Q: What does r2SCAN give for YbReO3 [Pnma]?
A: The cell volume per atom is 11.7 Å³ per atom.

Q: What does AM05 give for Li3H3I2ClBr3 [Cm] (ε_biax = +1% in the (001) plane)?
A: The cell volume per atom is 27.0 Å³ per atom.

Q: What does vdW-DF-cx give for Sn5Se6 [R-3m]?
A: The cell volume per atom is 26.2 Å³ per atom.

Q: What does r2SCAN give for Mn5Pd6Ga [Immm]?
A: The cell volume per atom is 14.7 Å³ per atom.

Task: estimate the optPBE-vdW result for Pd4InGaAl4 [C2/m].
Answer: cell volume per atom 17.3 Å³ per atom

Task: estimate the r2SCAN result for Ca2PdAu3Zn4 [P-4m2].
Answer: cell volume per atom 19.3 Å³ per atom

Q: What does r2SCAN give for Ba2AgZn3 [Cm]?
A: The cell volume per atom is 26.3 Å³ per atom.

Task: estimate the r2SCAN result for AuCu [Pm-3m].
Answer: cell volume per atom 14.5 Å³ per atom
When AuCu (P4/mmm) is measured, the volume is 14.39 Å³/atom (diffraction).

Task: estimate the HSEsol result for CuSi [Immm].
Answer: cell volume per atom 13.7 Å³ per atom

Task: estimate the r2SCAN result for ordered Ba0.5Sr0.5F [R-3m].
Answer: cell volume per atom 28.4 Å³ per atom

Q: What does r2SCAN give for Sc3ZrO [Pm-3m] (NSP calculation)?
A: The cell volume per atom is 18.5 Å³ per atom.

Task: estimate the r2SCAN result for Ti2Ta3B6 [Cmmm].
Answer: cell volume per atom 10.3 Å³ per atom